Computed values

Within HSE06, rhombohedral Ni2O12S3 (R-3) is found to have a highest Ni on-site moment magnitude within atom-centered spheres of 1.80 μ_B and a highest O on-site moment magnitude within atom-centered spheres of 0.17 μ_B.

Within HSE06, monoclinic Cl8Fe2PdRb (C2/m) is found to have a highest Fe on-site moment magnitude within atom-centered spheres of 3.90 μ_B, a highest Pd on-site moment magnitude within atom-centered spheres of 0.58 μ_B and a highest Cl on-site moment magnitude within atom-centered spheres of 0.15 μ_B.

orthorhombic perovskite CuO3Se was studied in HSE06, where its highest Cu on-site moment magnitude within atom-centered spheres equals 0.75 μ_B and its highest O on-site moment magnitude within atom-centered spheres equals 0.10 μ_B. In experiments on CuO3Se (monoclinic, P21/c), the ordered moment is 0.73 μB (for Cu, 1.5 K, neutron diffraction).

orthorhombic Cs2RhSe2 (Immm) was studied in HSE06, where its highest Rh on-site moment magnitude within atom-centered spheres equals 0.73 μ_B.

Within HSE06, trigonal CeCl6MgNa (P-31c) is found to have a highest Ce on-site moment magnitude within atom-centered spheres of 0.98 μ_B.

Within HSE06, triclinic Br4H2Mn (P-1) is found to have a highest Mn on-site moment magnitude within atom-centered spheres of 4.54 μ_B.

Within HSE06, monoclinic BaF12Rb2V3 (C2/m) is found to have a highest V on-site moment magnitude within atom-centered spheres of 1.90 μ_B.

monoclinic Cu3O4Sn (Cm) was studied in HSE06, where its highest Cu on-site moment magnitude within atom-centered spheres equals 0.39 μ_B.

BaCo2(PO4)2·H2O (C2) was studied in HSE06, where its highest Co on-site moment magnitude within atom-centered spheres equals 2.61 μ_B.

Mg30MnFeO32 (P4/mmm) was studied in HSE06, where its highest Mn on-site moment magnitude within atom-centered spheres equals 4.20 μ_B and its highest Fe on-site moment magnitude within atom-centered spheres equals 3.40 μ_B.

Within HSE06, LaCu3Ti4O12 (Im-3) is found to have a highest Cu on-site moment magnitude within atom-centered spheres of 0.57 μ_B.

Within HSE06, tetragonal Ag2Cs2F7Rb (I4/mmm) is found to have a highest Ag on-site moment magnitude within atom-centered spheres of 0.54 μ_B and a highest F on-site moment magnitude within atom-centered spheres of 0.13 μ_B.

orthorhombic AuCoSe3Sn (Cmcm) was studied in HSE06, where its highest Co on-site moment magnitude within atom-centered spheres equals 0.95 μ_B.

cubic F6Fr2NaPb (Fm-3m) was studied in HSE06, where its highest Pb on-site moment magnitude within atom-centered spheres equals 0.19 μ_B and its highest F on-site moment magnitude within atom-centered spheres equals 0.10 μ_B.

trigonal CeCl6Ni (P-31m) was studied in HSE06, where its highest Ni on-site moment magnitude within atom-centered spheres equals 1.68 μ_B.

Within HSE06, rhombohedral Hf3RhS6 (R-3) is found to have a highest Rh on-site moment magnitude within atom-centered spheres of 1.12 μ_B.